{"formula": "zinc-blende BP", "case": "+2.4% uniaxial strain along [111], other dimensions held", "xc": "PBEsol", "calculated band-gap energy [eV]": 1.1, "experiment": "unstrained BP (adamantine, F-43m): band gap = 2.0 eV (300 K)"}
{"formula": "Ca2 Cr1 O5 Sr1", "sg": "I4/mcm, No. 140", "xc": "PBE", "calculated density [g cm⁻³]": 4.05, "E_hull (compound itself excluded from the hull) [meV/atom]": 60, "E_coh [eV per atom]": 5.39}
{"formula": "O1-CoO₂", "case": "double counting: following, kelvin: 600", "xc": "PBEsol+DMFT at 600 K", "magnetic-ion PDOS normalized to the total DOS at the poorer DMFT gap edge (0 when the gap is absent or determined by a wide band) [%]": 0.0}
{"formula": "C2 Hf1 Nb1", "sg": "P4/mmm, No. 123", "case": "1 + 1 superlattice", "xc": "PET-OMAD-S (machine-learned potential)", "atomic volume [Å^3/atom]": 12}
{"formula": "Na3VS4", "sg": "I-43m", "xc": "r2SCAN", "calculated density [g cm⁻³]": 2.37, "E_coh [eV per atom]": 3.68}
{"formula": "Ca1 Ge1 Mg3 N4", "sg": "Cm, No. 8", "xc": "HSE06", "calculated band-gap energy [eV]": 2.4}
{"formula": "Mg2Pt", "sg": "Fddd", "xc": "r2SCAN", "atomic volume [Å^3/atom]": 19}
{"formula": "Ba1 S3", "sg": "P-42₁m, No. 113", "xc": "PET-OMAD-S (machine-learned potential)", "remark": "without LO-TO splitting", "highest optical phonon frequency at Γ [cm^-1]": 460}
{"formula": "tetragonal Sr₂MgWO₆", "xc": "PBEsol", "ΔE (vs. P4/mbm phase) [meV/atom]": -184.1}
{"formula": "ordered Ga₀.₇₅Al₀.₂₅Sb", "sg": "I-42m, No. 121", "xc": "r2SCAN+rVV10", "calculated density [g cm⁻³]": 5.24, "E_hull (compound itself excluded from the hull) [meV/atom]": 2, "E_coh [eV per atom]": 3.21}
{"formula": "hcp Y", "sg": "P63/mmc", "case": "at 4 GPa", "xc": "PBEsol", "ΔV/V0 [%]": -8.278}
{"formula": "Cu1 Ir1", "sg": "P-6m2, No. 187", "xc": "WC", "remark": "doubtful", "average band velocity magnitude at EF [10⁵ m/s]": 3.005}
{"formula": "vacancy-ordered double perovskite Cs₂SnCl₆", "sg": "Fm-3m, No. 225", "xc": "HSE06@PBE", "calculated lowest direct band-gap energy E_dir [eV]": 4.037, "experiment": "optical gap = 4.89 eV (powder, diffuse reflectance)"}
{"formula": "Au1 In1 K2", "sg": "Cmcm, No. 63", "xc": "r2SCAN", "calculated density [g cm⁻³]": 4.41, "E_hull (compound itself excluded from the hull) [meV/atom]": 71, "E_coh [eV per atom]": 2.10, "N(EF) [per eV per atom]": 0.57}
{"formula": "TlIn3I3Br", "sg": "Pm", "xc": "r2SCAN+rVV10", "calculated band-gap energy [eV]": 1.6}
{"formula": "Cs7 Li2 O8 Si2", "sg": "P-1, No. 2", "case": "(1-10) slab", "xc": "PBE", "work function Φ [eV]": 1.5}